Calculated properties

According to r²SCAN, Sb2S3 (R-3m) has an electronic permittivity by r2SCAN of 15.45. Experiment gives Sb2S3 (Pnma) an electronic permittivity of 9.5 (along c, 320 K, infrared reflectance).

At the r2SCAN with HSE06 band edges level, V_{Si} in akimotoite (magnesium metasilicate) (defect formation energy minimized over growth conditions) (remark: further charges may be stable) shows a formation energy with Fermi level in mid gap of 3.36 eV.

According to r²SCAN, Ga₅Rh₄Ru (#123) has a states at the Fermi level of 0.23 per eV per atom.

At the r²SCAN level, FeNi₂Pt₈ (#12) shows a plasma frequency of 3.70 eV, a rms Fermi velocity of 3.05 ×10⁵ m/s, a resistivity times mean free path of 13.4 ×10⁻¹⁶ Ω m², a lowest plasma frequency of 3.44 eV, a highest plasma frequency of 3.85 eV and a resistivity times mean free path along best axis of 11.7 ×10⁻¹⁶ Ω m².

At the r2SCAN with HSE06 band edges level, Oᵢ in B₁₀H₄K₄O₁₉ (#15) shows an emission width at 300 K (electron capture at charge -1) of 0.91 eV.

According to r²SCAN, monoclinic sodium hexafluoroferrate has a volume of 12.3 Å³ per atom. Experiment gives Na3FeF6 (P21) a volume of 12.60 Å³/atom (diffraction).

According to r²SCAN, GeHfIr₄Sb₃Ti₃ (#111) has a formation energy of -0.88 eV per atom.

At the HSEsol+SOC level, the (110) surface of BaIrIn2 (Cmcm) (12.3 Å film) (remark: doubtful: it includes the strain energy of another functional's geometry) shows a surface energy of 1.03 J/m².

At the r²SCAN level, As₂O₈SbTl (#147) shows an energy above hull of 0.0 meV/atom, a cohesive energy of 4.09 eV/atom, a density of 5.32 g/cm³ and a formation energy with spin-orbit coupling of -1.312 eV/atom.

According to r2SCAN+rVV10, GeSe₂Sr (#26) has a quadrupole coupling size (Ge) of 63.6 MHz and a highest NQR line (Ge) of 10.6 MHz.

According to HSE06 + SOC, LaMg₃Sb₃ (#148) has a undoped Seebeck coefficient (a, 600 K) of -267 μV/K, a undoped Seebeck coefficient (a, 900 K) of -166 μV/K, a undoped Seebeck coefficient (c, 600 K) of 836 μV/K and a undoped Seebeck coefficient (c, 900 K) of 589 μV/K.

According to r2SCAN+rVV10, cesium hexachlorogermanate (#225) has a rms displacement along one axis at 0 K (Cs) of 0.049 Å, a rms displacement along one axis at 0 K (Ge) of 0.046 Å and a rms displacement along one axis at 0 K (Cl) of 0.061 Å.

According to a hydrogen-like model (on r2SCAN+rVV10's band mass), Agᵢ in ordered Mg₀.₂₅Hg₀.₇₅Se (#215) (remark: a hydrogen-like estimate) has a defect's donor level, below the conduction-band bottom of 0.00 eV and a defect's deepest level, from the nearer band edge of 0.00 eV.

At the HSE06 level, B on Si's site next to F on O's site in Si2N2O (Cmc21) (remark: B_Si–F_O(-2) is lower with its parts further apart; the host may rearrange around B_Si–F_O(-2)) shows a net spin moment (charge -2) of 0 μB.

According to HSE06, CsSnF5 (P4/mmm) has a computed band gap of 7.08 eV.

At the r²SCAN level, B₆Ti₃V₂ (#65) shows a nearest neighbours (B–B) of 1.76 Å, a nearest neighbours (V–B) of 2.28 Å and a nearest neighbours (Ti–B) of 2.31 Å.

According to r²SCAN, Co₂MgSc₃ (#123) has a mean Bader basin volume (Sc) of 12.7 Å³, a mean Bader basin volume (Mg) of 22.1 Å³ and a mean Bader basin volume (Co) of 25.1 Å³.

At the r2SCAN shifted to the HSE06 gap level, Sr6Sn2O (P21/c) shows a refractive index at 589 nm (along b) of 3.71, a refractive index at 589 nm (at 19° from c) of 3.81 and a refractive index at 589 nm (at 16° from a) of 3.91.

At the r2SCAN+rVV10 level, Bi₂GaLa (#123) shows a states at Fermi level with spin-orbit coupling of 0.60 per eV per atom.

At the r2SCAN+rVV10 level, I4mm BaSrTi2O6(100) [perovskite (110)] on Pm-3m CsCl(110) shows a work of separation of 0.755 J/m², a shortest distance across of 2.86 Å and an interface dipole of 1.43 eV.

According to HSE06, O_{N} in N₃Sr₂V (#15) (8f site, fractional coordinates 0.22, 0.34, 0.37) (remark: further charges may be stable) has a transition level above valence band (+1/0) of 2.18 eV and a transition level below conduction band (+1/0) of 0.35 eV.

According to SevenNet-0 (machine-learned potential), CaO₄ (#10) (remark: doubtful: it relaxed to a cell whose proportions differ from the given one's by over 8%; without LO-TO splitting) has a highest zone-center phonon of 1468 cm⁻¹.

At the r²SCAN level, IrSi₂Y₆ (#189) shows a volume of 25.1 Å³ per atom.

According to r2SCAN shifted to the HSE06 gap, BaIr₄S₈ (#12) has a computed onset above band gap of 0.13 eV, an onset of direct absorption at 10 per μm of 2.54 eV, a direct absorption at 589 nm of 4.5 per μm and an efficiency of an ideal solar cell 0.5 μm thick by direct absorption of 24.1 %.